Calculated properties

We ran DFT-PBE on HgCoAlO₄ [Imma] and found that its bulk modulus B0 is 170 GPa.
When BN (boron nitride) [F4̄3m] is calculated with DFT (LDA), the bulk modulus B0 is 401 GPa. In experiments on BN (F-43m), the bulk modulus is 395 GPa (zinc blende, single crystal, 295 K, x-ray diffraction in diamond anvil cell).
When CaAg [P4/mmm] is calculated with DFT-PBEsol, the bulk modulus B0 is 43 GPa.
When LaAl2Si2 [P-3m1] is calculated with DFT-PBE, the bulk modulus B0 is 73 GPa.
When TiAsSe [P4/nmm] is calculated with r2SCAN+rVV10, the bulk modulus B0 is 109 GPa.
We ran DFT-PBEsol on HfTaC2 [P4/nmm] and found that its bulk modulus B0 is 295 GPa.
We ran DFT-r2SCAN on V₃Re₃Os₂B₄ [Pm] and found that its bulk modulus B0 is 349 GPa.
We ran DFT-PBE on EuIr₄Si₃ [P4/mmm] and found that its bulk modulus B0 is 170 GPa.
When NbC (niobium carbide) [P6̄m2] is calculated with DFT (LDA), the bulk modulus B0 is 299 GPa. When NbC (NaCl type, Fm-3m) is measured, the bulk modulus is 311 GPa.
When Pt (platinum) is calculated with PET-OMAD-S (machine-learned potential), the bulk modulus B0 is 264 GPa. As measured, it has a bulk modulus of 288.4 GPa (extrapolated to 0 K).
We ran DFT-PBEsol on MgZnTe₂ [P4̄m2] and found that its bulk modulus B0 is 43 GPa.
When ScCrSi [P4/nmm] is calculated with DFT-r2SCAN, the bulk modulus B0 is 98 GPa.
We ran DFT-r2SCAN on NaNO₂ (sodium nitrite) [C2/c] and found that its bulk modulus B0 is 29 GPa. In the lab, NaNO2 (Imm2) shows a bulk modulus of 21.9 GPa (single crystal, X-ray diffraction in a diamond anvil cell).
When In₃GaAl₂N₆ [P3m1] (P3m1 order with 12% unlike pairs) is calculated with PET-OMat-S (machine-learned potential), the bulk modulus B0 is 144 GPa.
When Ta2Nb3 [R-3m] is calculated with PET-OMat-S (machine-learned potential), the bulk modulus B0 is 174 GPa.
We ran DFT-r2SCAN on LaAg [Cmcm] and found that its bulk modulus B0 is 50 GPa. In experiments on LaAg (Pm-3m), the bulk modulus is 48.9 GPa (270 K, from measured elastic constants).